ScHf$_{3}$N$_{5}$ [#8] | r2SCAN | cell volume per atom 12.8 Å3/atom
Ta2WN3 [P-6m2] | r2SCAN | cell volume per atom 10.6 Å3/atom
AlBAs$_{2}$ [#156] | PBE | cell volume per atom 18.7 Å3/atom
Y$_{2}$Ni$_{2}$Ga [#71] | r2SCAN | cell volume per atom 18.4 Å3/atom
HgZn2SeTe2 [I-4m2] | PET-OMat-S+D3(BJ) (machine-learned potential) | cell volume per atom 28.4 Å3/atom
Pd3Tl2Bi [P6/mmm] | r2SCAN+rVV10 | cell volume per atom 21.6 Å3/atom
D022 TiAl$_{3}$ [#139], biaxial ε$_{∥}$ = +0.75%, (001) plane | SevenNet-l3i5 (machine-learned potential) | cell volume per atom 16.0 Å3/atom
Ba$_{4}$As$_{2}$O [#39] | r2SCANh | cell volume per atom 33.1 Å3/atom
perovskite KZnF$_{3}$ | r2SCAN | cell volume per atom 13.3 Å3/atom [observed: volume = 13.29 Å³/atom (diffraction)]
LiOH·H2O [Pma2] | rev-vdW-DF2 | cell volume per atom 7.2 Å3/atom [observed: LiH3O2 (C2/m): volume = 7.59 Å³/atom (diffraction)]
Ag [Fm-3m], -1% biaxial strain in the (001) plane | PET-OMat-S (machine-learned potential) | cell volume per atom 17.8 Å3/atom [observed: unstrained Ag (Fm-3m): volume = 17.05 Å³/atom (293 K, diffraction)]
ErBO$_{3}$ [#167] | r2SCAN | cell volume per atom 11.5 Å3/atom [observed: ErBO3 (C2/c): volume = 10.79 Å³/atom (293 K, diffraction)]
Na$_{5}$HfAs$_{3}$ [#14] | r2SCAN | cell volume per atom 24.3 Å3/atom [observed: volume = 24.48 Å³/atom (diffraction)]
Ag$_{2}$ZnSnTe$_{4}$ [#121] | r2SCAN+rVV10 | cell volume per atom 31.6 Å3/atom
TlHfS$_{2}$ [#156] | r2SCAN+rVV10 | cell volume per atom 24.3 Å3/atom
SiO2 [I41/amd] | BKS (force field) | cell volume per atom 8.2 Å3/atom [observed: SiO2 (P3221): volume = 12.55 Å³/atom (diffraction)]